First-principles data

1. rhombohedral BiFeO3 (bismuth ferrite) (R-3c): BEEF-vdW net moment 0.8 μB per atom [experiment: BiFeO3 (perovskite): saturation moment per atom 0.01 μB (in a saturating field, 5 K, weak ferromagnetism of canted antiferromagnet, epitaxial film, SQUID magnetometry)]
2. monoclinic BiLuO4 (P2_1/c): r2SCAN shifted to the HSE06 gap refractive index at long wavelengths 2.27, electronic permittivity 5.16, refractive index at 589 nm 2.47, birefringence at long wavelengths 0.090, birefringence at 589 nm 0.109, onset of direct absorption at 1 per μm 2.28 eV
3. tetragonal GaZn2PN4 (I-4): r2SCAN nearest neighbours (P–N) 1.66 Å, nearest neighbours (Ga–N) 1.93 Å, nearest neighbours (Zn–N) 2.02 Å
4. tetragonal GaAg2BS4(121) surface (I-4): r2SCAN surface energy 0.5 J/m²
5. monoclinic CuPb2Cs3F9 (C2/m): HSE06 sizes of the largest moments within atomic spheres (Cu) 0.82 μB
6. monoclinic C8H8I2 (P2_1/c): r2SCAN+rVV10 electrons per atom (filled shells, C 2p) 3.1, electrons per atom (filled shells, H 1s) 0.7, band centre from the valence band top (filled shells, H 1s) -5.56 eV, electrons per atom (filled shells, I 5p) 5.1, band centre from the valence band top (filled shells, I 5p) -1.26 eV
7. alpha-gallium oxide: r2SCAN static permittivity 14 [experiment: Ga2O3 (alpha, corundum, R-3c): static permittivity 18.01 (film, along c, 300 K, infrared ellipsometry with LST relation)]
8. rhombohedral Pb4Sn5Si (R3m): HSE06 density of states within about 0.2 eV of the Fermi level 0.140 states/eV per atom
9. tetragonal Be2Si2BAs5 (I-42d), hydrogen interstitial defect: the study of a defect (r2SCAN+rVV10, against HSE06's band edges) defect's formation energy in mid-gap, under the growth that favours it 1.66 eV
10. monoclinic TiAsSe4 (C2/m): r2SCAN+rVV10 states at the Fermi level 0.46 per eV per atom
11. Ba4Bi3 (I-43d): r2SCAN+rVV10 reflectance (450 nm) 32 %, reflectance (550 nm) 34 %, reflectance (633 nm) 38 %, reflectance (650 nm) 36 %
12. triclinic ScKGeBr3Cl3 (P1): PBEsol energy of formation -1.6 eV per atom
13. monoclinic Mn6S4SeTe (Cm), under uniaxial strain of +1% in the [001] direction: PBEsol (remark: not the ground state) net moment 2.3 μB per atom
14. monoclinic CdPbOCl2 (P2_1/c), T = 300 K: r2SCAN lattice thermal conductivity within one 100 nm grain (a) 0.63 W/(m K), lattice thermal conductivity within one 100 nm grain (b) 0.51 W/(m K), lattice thermal conductivity within one 100 nm grain (c) 1.1 W/(m K)
15. tetragonal GaRu4Ti5 (P4/mmm): r2SCAN resistivity times mean free path along worst axis 43.1 ×10⁻¹⁶ Ω m²
16. orthorhombic Cr2MoB4 (Immm): r2SCAN interband ε2 (0.5 eV) 88, interband ε2 (0.75 eV) 62, interband ε2 (1 eV) 46, interband ε2 (1.25 eV) 48, interband ε2 (1.5 eV) 37, interband ε2 (2 eV) 22
17. γ-copper molybdate: r2SCAN hole mass (at 39° from c) 13 m_e, hole mass (at 26° from the normal to the ac plane) 30 m_e
18. cubic Bi4Cd3MgCu4 (P-43m): rSCAN density of states within about 0.4 eV of the Fermi level 0.303 states/eV per atom
19. TlDySe2 (R-3m): r2SCAN+rVV10 rms displacement along one axis at 0 K (Tl) 0.045 Å, rms displacement along one axis at 0 K (Dy) 0.036 Å, rms displacement along one axis at 0 K (Se) 0.043 Å
20. monoclinic C6H4CaN2O5 (P2_1/c): r2SCAN+rVV10 gap slope with pressure -108 meV/GPa, theoretical gap slope with log volume 2.65 eV, theoretical least direct gap slope with log volume 2.65 eV, hydrostatic bulk modulus 24.5 GPa
21. stannite-type silver zinc tin sulfide: r2SCAN energy of formation -0.5 eV per atom
22. Si (silicon), Vac_{Si}-mediated In_{Si} diffusion, charge state -1: CCSD(T) embedded in RPA+ (remark: In r2SCAN, at the lowest form, the triplet lies only +0.02 eV from the closed shell before it relaxes, and it has a path only in the smaller cell; r2SCAN's value in the smaller cell, where this and the later corrections are taken, differs from the larger cell's by 0.20 eV; The program warned of gap_may_close; The program warned of embedding_orbital_count_uncertain and gap_may_close; this method missed its lab check) migration barrier (in all three dimensions) 2.21 eV
23. orthorhombic LiCs2AsO4 (Cmc2_1): r2SCAN energy of formation -1.9 eV per atom
24. orthorhombic NiCo (Pmma): PBEsol+DMFT at 600 K with a fixed double counting magnetic ions' share of the states at the poorer edge of the gap by DMFT, taken as 0 if there is no gap or a wide band sets it 0.00 %
25. monoclinic BiLuCa2O6 (P2_1/c): r2SCAN field gradient Vzz (Ca) -2.91 ×10²¹ V/m², field gradient's asymmetry (Ca) 0.53, quadrupole coupling size (Ca) 2.87 MHz, highest NQR line (Ca) 0.598 MHz, field gradient Vzz (Lu) 6.59 ×10²¹ V/m², field gradient's asymmetry (Lu) 0.56
26. monoclinic RbHSO4 (rubidium hydrogen sulfate) (P2_1/c): r2SCAN elastic constant (C44) 14.6 GPa, elastic constant (C55) 7.0 GPa, elastic constant (C66) 9.8 GPa, elastic constant (C15) -5.3 GPa, elastic constant (C25) 1.8 GPa, elastic constant (C35) -6.4 GPa
27. rhombohedral Ag16MgSr2 (R3m): r2SCAN field gradient Vzz (Mg) 0.25 ×10²¹ V/m², field gradient's asymmetry (Mg) 0.00, quadrupole coupling size (Mg) 1.22 MHz, highest NQR line (Mg) 0.365 MHz
28. V3Cr2Co (P4/mmm): r2SCAN + spin-orbit coupling orbital moments (spins along c, Co) 0.031 μB, orbital moments (spins along a, Cr) -0.007 μB, orbital moments (spins along a, Co) 0.028 μB
29. monoclinic Cu3Pt2Pd4 (C2/m): r2SCAN states at the Fermi level per eV per atom of its element (Pd 4d) 1.23, states at the Fermi level per eV per atom of its element (Pt 5d) 1.61, states at the Fermi level per eV per atom of its element (Cu 3d) 0.53
30. SrLaMgTaO6 (Pc): r2SCAN highest phonon frequency 784 cm-1, highest longitudinal phonon frequency at gamma 784 cm-1, mean phonon frequency 325 cm-1, Debye temperature of the mean phonon frequency 624 K, widest phonon gap 71 cm-1, zero point energy 60.5 meV/atom
31. trigonal PtBaTeO6 (P312), T = 300 K: r2SCAN lattice thermal conductivity (a) 10 W/(m K), lattice thermal conductivity (b) 10 W/(m K), lattice thermal conductivity (c) 4.2 W/(m K)
32. trigonal TiCrSiC3 (P3m1): vdW-DF2 net moment 0.3 μB per atom